half-Heusler magnesium silver antimonide (MgAgSb) | GGA-PBEsol | mean linear thermal expansivity at 300 K: 16.18 ppm/K | macroscopic Grüneisen parameter at 300 K: 1.845 | isobaric heat capacity at 300 K: 74.31 J/(mol K) | S(298.15 K): 118.14 J/(mol K) [observed: linear thermal expansion coefficient 21 10⁻⁶/K (300 to 693 K, high-temperature powder X-ray diffraction)]